Simulation summary

r²SCAN+rVV10 predicts that TiSe2 (R-3m) has an average volume per atom of 22.4 A^3/atom. In experiments on TiSe2 (P-3m1), the volume is 21.80 Å³/atom (diffraction).

r²SCAN predicts that triclinic FeAl<sub>2</sub>Se<sub>3</sub>S (P1, triclinic) has a separation of the two highest valence bands in the VBM spin channel of 0.86 eV.

r²SCAN predicts that the silicon-nitrogen pair (Si<sub>Al</sub>–N<sub>O</sub>) in alpha-aluminum(III) oxide has a metastable (0/-1) defect level above the top of the valence band of 6.89 eV and a metastable (-1/-2) defect level above the top of the valence band of 6.18 eV.

r²SCAN+rVV10 predicts that orthorhombic Tl<sub>4</sub>TeSe<sub>2</sub> (Cmcm, orthorhombic) has a density of electronic states at ε<sub>F</sub> of 0.13 per eV per atom.

r²SCAN gives monoclinic Sc<sub>6</sub>Pt<sub>5</sub>Ge (P2/m, monoclinic) an optical reflectivity R at 450 nm of 28 %, an optical reflectivity R at 550 nm of 42 %, an optical reflectivity R at 633 nm of 56 % and an optical reflectivity R at 650 nm of 58 %.

r²SCAN predicts that hexagonal CaAu<sub>2</sub>Ga (P6<sub>3</sub>/mmc, hexagonal) has an ε″ (interband, 3 eV) of 7.3 and an ε″ (interband, 5 eV) of 5.7.

r²SCAN gives Y4Ni2AlGe4 (C2/m) an elastic shear modulus of 63.4 GPa, an E of 156 GPa, a negative ratio of transverse to axial strain of 0.23, a calculated density of 6.18 g/cm³, a B of 97.5 GPa and a Ranganathan–Ostoja-Starzewski anisotropy index of 0.42.

r²SCAN gives monoclinic Ca<sub>3</sub>ZnIn<sub>3</sub> (C2/m, monoclinic) a (ρλ)_max (worst transport axis) of 45.2 ×10⁻¹⁶ Ω m².

r²SCAN predicts that tetragonal AgZn<sub>6</sub>Al (P4/mmm, tetragonal) has a CIELAB lightness L* of 95, a CIELAB a* of -1, a CIE b* of 9 and a CIELAB chroma C* of 9.

HSE06 gives orthorhombic rubidium stannate (Cmcm, orthorhombic) a calculated E<sub>g</sub>^dir of 3.93 eV, a calculated band gap with SOC of 3.94 eV and a calculated SOC-corrected minimum direct gap of 3.94 eV.

r²SCAN gives monoclinic TiPt<sub>3</sub>Al (C2/c, monoclinic) a plasma energy of 3.65 eV, a Fermi velocity v<sub>F</sub> (rms) of 4.57 ×10⁵ m/s, a resistivity–mean free path product (ρλ) of 18.1 ×10⁻¹⁶ Ω m², a lowest plasma frequency ω<sub>p</sub> of 2.33 eV, a largest intraband plasma frequency of 5.00 eV and a ρλ product along the best axis of 10.1 ×10⁻¹⁶ Ω m².

r²SCAN predicts that hexagonal Ti<sub>3</sub>C<sub>2</sub>P (P6<sub>3</sub>/mmc, hexagonal) has an intrinsic London penetration depth from r²SCAN, with any correction for spin-orbit coupling of 57 nm, a r2SCAN superconducting coherence length in the clean limit, including any spin-orbit correction of 1134 nm, a λ⟨ω²⟩ (r2SCAN, with any SOC correction) of 828 meV² and an Allen–Dynes logarithmic average frequency of 40.1 meV.

r²SCAN predicts that tetragonal YFeNiGe<sub>2</sub> (I-4m2, tetragonal) has a 4d orbital population per Y atom (occupied states) of 2.1, an occupied Y 4d band center relative to the Fermi level of -2.71 eV, a 3d orbital population per Fe atom (occupied states) of 6.8, an occupied Fe 3d band center relative to the Fermi level of -2.35 eV, a 3d orbital population per Ni atom (occupied states) of 8.9 and an occupied Ni 3d band center relative to the Fermi level of -2.00 eV.

r²SCAN+rVV10 predicts that orthorhombic V<sub>2</sub>B<sub>3</sub>(010) grown on antifluorite Mg<sub>2</sub>Si(110) (remark: this method failed a lab check: work of separation) has a work per unit area to separate the interface into two free surfaces of 2.64 J m-2.

r²SCAN predicts that monoclinic iron(III) arsenate has a heat of formation of -1.46 eV atom⁻¹. As measured, it has a formation enthalpy of -899 kJ/mol (298.15 K, calorimetry).

r²SCAN+rVV10 gives hexagonal ordered InSe<sub>0.75</sub>S<sub>0.25</sub> (P6<sub>3</sub>mc, hexagonal) a heat of formation of -0.66 eV atom⁻¹.